Calculated properties

Crystal; Symmetry; Case; lab value; Functional; Remark; Result
NaK2BP2; No. 12; -; -; r2SCAN+rVV10 shifted to the HSE06 gap; -; "static refractive index n(0) 2.18; ε∞ 4.74; n(589 nm) 2.41; long-wavelength birefringence 0.423; birefringence (λ = 589 nm) 0.642; direct absorption onset at α = 1 μm⁻¹ 2.90 eV"
Bi2FeInO6; R3; -; -; r2SCAN + spin-orbit coupling; -; "MCA constant 0.13 MJ/m³; magnetocrystalline anisotropy (MCA) 0.11 meV per magnetic atom"
Na2Co2(C2O4)3·2H2O; No. 14; -; -; r2SCAN+U+rVV10; -; avg. spin mag. moment per Co (own + induced) 3 μ_B
Na2SiO3 (sodium metasilicate); No. 36; -; volume 12.58 Å³/atom (diffraction); r²SCAN; -; V/N 12.7 Å³/atom
PtS (platinum(II) sulfide); No. 160; -; -; r²SCAN; -; lowest ω_opt(Γ) (< 0 if imaginary) 79.65 cm^-1
Na2Ta4O11; R-3c; on the r2SCAN structure; band gap 4.3 eV (powder); r2SCAN with its own U and V; -; theoretical band gap 4.84 eV
NiPdMn2Sb2; No. 160; -; -; LDA; doubtful: it includes the strain energy of another functional's geometry; formation energy from the elements -0.05 eV atom⁻¹
C24H24N2O8; No. 2; -; -; r2SCAN+rVV10; -; incompressibility K 9.8 GPa